DFT-r2SCAN run on Sr2Rh4ZnSn3 [No. 115] finished: width of the photon-energy range with hyperbolic dispersion = 0.00 eV, mean imaginary part of the interband dielectric function from 800 to 2500 nm = 38
OFR2 run on Pt2Pd2Fe3Co3 [No. 25], (1,1) superlattice (remark: doubtful: it includes the strain energy of another functional's geometry) finished: formation energy = 0.0 eV atom⁻¹
r2SCAN+U+rVV10 run on Mn5(TeO3)4Cl2 [No. 14] finished: chlorine 3p occupation number per atom = 5.7, occupied Cl 3p band centre relative to the VBM = -2.84 eV, oxygen 2p occupation number per atom = 5.1, occupied O 2p band centre relative to the VBM = -3.88 eV
DFT-r2SCAN run on Dy2ReC2 [No. 62] finished: R at λ = 450 nm = 43 %, R at λ = 550 nm = 41 %, R at λ = 633 nm = 42 %, R at λ = 650 nm = 43 %
DFT-r2SCAN run on Rb2MgPd2O6 [No. 12] finished: distance to the convex hull = 0.0 meV atom⁻¹, E_coh = 3.94 eV atom⁻¹, volumetric mass density = 5.30 g/cm³
DFT-r2SCAN run on Sc7Ni2S2 [No. 44] finished: stiffness matrix element C44 = 38.3 GPa, stiffness matrix element C55 = 50.1 GPa, stiffness matrix element C66 = 59.1 GPa
DFT-r2SCAN run on Fe5Ir7 [No. 65] finished: total DOS at the Fermi energy calculated with SOC = 0.74 per eV per atom, cohesive energy including spin-orbit coupling = 5.71 eV atom⁻¹
DFT-r2SCAN run on Ni2PtAu [No. 123] finished: R at λ = 450 nm = 58 %, R at λ = 550 nm = 66 %, R at λ = 633 nm = 70 %, R at λ = 650 nm = 72 %
DFT-r2SCAN run on HfCoAl [No. 189] finished: formation energy = -0.5 eV atom⁻¹
DFT-r2SCAN run on ScHfNi2Sb2 [No. 122], 121Sb Mössbauer spectrum finished: isomeric shift of Sb referred to InSb = 2.75 mm/s, quadrupole coupling eQV_zz at the Sb site = 0.59 mm/s, Vzz at the Sb nucleus = -1.35 ×10²¹ V/m², Sb-site field-gradient asymmetry parameter = 0.66
r2SCAN+rVV10 run on 1T-Gd2CCl2 [P-3m1], at 300 K finished: κ_lat (a axis) = 8.3 W/(m K), b-axis lattice thermal conductivity = 8.3 W/(m K), LTC along the c-axis = 1.4 W/(m K)
DFT-r2SCAN run on Rb2ZnO2 [No. 14] finished: stiffness matrix element C46 = -1.4 GPa
r2SCAN+rVV10 run on C-type Ho2O3(110) with a cubic CaF2(110) overlayer finished: W_sep = 2.11 J/m2, shortest nearest-neighbour distance across the interface = 2.21 angstrom, interfacial dipole energy = -0.0884 eV
revM06 run on Ga4PAs3 [P-4m2], on the lattice of Al4PAs3 finished: computed lowest direct bandgap = 2.974 eV; vs expt.: Ga4PAs3 (alloy, F-43m): band gap = 1.72 eV (film, photoluminescence)
r2SCAN+U run on ErMnO3 [P63cm] finished: Curie–Weiss temperature excluding 4f moments = -137 K
DFT-r2SCAN run on CaAu10In [No. 47] finished: Ca 3d partial density of states at the Fermi level per eV per Ca atom = 0.24, Au 5d partial density of states at the Fermi level per eV per Au atom = 0.098, In 5s partial density of states at the Fermi level per eV per In atom = 0.12, In 5p partial density of states at the Fermi level per eV per In atom = 0.78